First-principles data

According to r²SCAN+rVV10 and r²SCAN, CuInSnSe4 [I-4, no. 82] (remark: signs depend on the cell's orientation) has a d14 of -5.3 pC/N, a d15 of 5.0 pC/N, a d31 of 4.2 pC/N and a d36 of -10.3 pC/N.
At the DFT-r2SCAN level, MoNi6Pd [P4/mmm, no. 123] shows a computed VBM–CBM gap of 0.0 eV.
According to r²SCAN+rVV10, AgAlTeS [Cc, no. 9] has a bulk elastic modulus of 59 GPa.
At the DFT-r2SCAN level, potassium [Im-3m, no. 229] shows a real dielectric function ε_1(633 nm) of -3.4 and an imaginary relative permittivity (2nk) at 633 nm of 0.28.
At the r²SCAN+rVV10 level, SrCl2·6H2O [P321] shows an enthalpy of formation of -1.3 eV per atom. As measured, it has a formation enthalpy of -2624 kJ/mol for SrCl2H12O6.
At the r²SCAN+U level, SnVF4 [Cmmm, no. 65] shows a number of electrons in occupied 2p states per F atom of 5.6 and an occupied F 2p band center relative to the valence band maximum of -6.33 eV.
According to DFT-r2SCAN, Ta2FeNi9 [P4/mmm, no. 123] (remark: metallic, and in good metals electrons carry most of the heat) has a bulk-to-shear modulus ratio of 2.62, a longitudinal speed of sound of 5.55 km s⁻¹, a transverse sound velocity of 2.79 km s⁻¹, an average sound velocity of 3.13 km s⁻¹, a Debye temperature of 411 K and a minimum lattice thermal conductivity κ_min of 1.2 W/(m K).
According to DFT-PBEsol, MgZnSSe [Pmm2] (+1% biaxial strain in the (001) plane) has a V/N of 23 A^3/atom.
According to DFT-r2SCAN, V4Mo2C3As3 [C2/c] has a number of electrons in occupied 3d states per V atom of 3.9, an occupied V 3d band center relative to the Fermi level of -2.98 eV, a number of electrons in occupied 4d states per Mo atom of 5.2, an occupied Mo 4d band center relative to the Fermi level of -3.90 eV, a number of electrons in occupied 2p states per C atom of 3.3 and an occupied C 2p band center relative to the Fermi level of -4.96 eV.
According to DFT-PBEsol, Ni3Pd3Ga2 [Pmmm, no. 47] has a ρ of 10.33 g cm⁻³, an average nearest-neighbor distance ⟨d_NN⟩ of 2.572 angstrom, a cell parameter a of 3.612 angstrom, a unit cell dimension b of 3.747 angstrom, a c lattice constant of 7.537 angstrom and an average nearest-neighbor distance at the 12-coordinate Pd site of 2.634 angstrom.
According to r²SCAN+U+rVV10, TlCu2RuCl8 [P-1, no. 2] has an occupied Ru 4d band center relative to the valence band maximum of -3.55 eV, a number of electrons in occupied 3p states per Cl atom of 5.4 and an occupied Cl 3p band center relative to the valence band maximum of -3.26 eV.
At the r²SCAN+rVV10 level, anti-CdI2-structured Ta2C (01−12) with a TiN (001) overlayer shows an interfacial cleavage energy of 2.27 J/m², an adhesion work (no more than twice the surface energy of the metal) of 2.27 J/m², a wetting angle of 74.0 ° and an interlayer distance at the interface of 2.15 angstrom.